Calculated properties

[r²SCAN] AgAlSiO4 (I-4): volume per atom = 13 Å³ per atom
[r²SCAN] Rh6In2Sn3B2 (No. 189): volume per atom = 16 Å³ per atom
[SCAN] Ba2CdSeO6 (No. 225): volume per atom = 14 Å³ per atom
[GGA-PBEsol] ordered CdS0.25Te0.75 (No. 215): volume per atom = 32 Å³ per atom
[GGA-PBEsol] Ag2O (No. 63): volume per atom = 15 Å³ per atom [experimental value: Ag2O (Pn-3m): volume 17.98 Å³/atom (diffraction)]
[GGA-PBEsol] Ba3Y4O9 (No. 146): volume per atom = 17 Å³ per atom
[rev-vdW-DF2] N (No. 4): volume per atom = 21 Å³ per atom
[r²SCAN] InGa3AlAs2Sb3 (No. 8): volume per atom = 27 Å³ per atom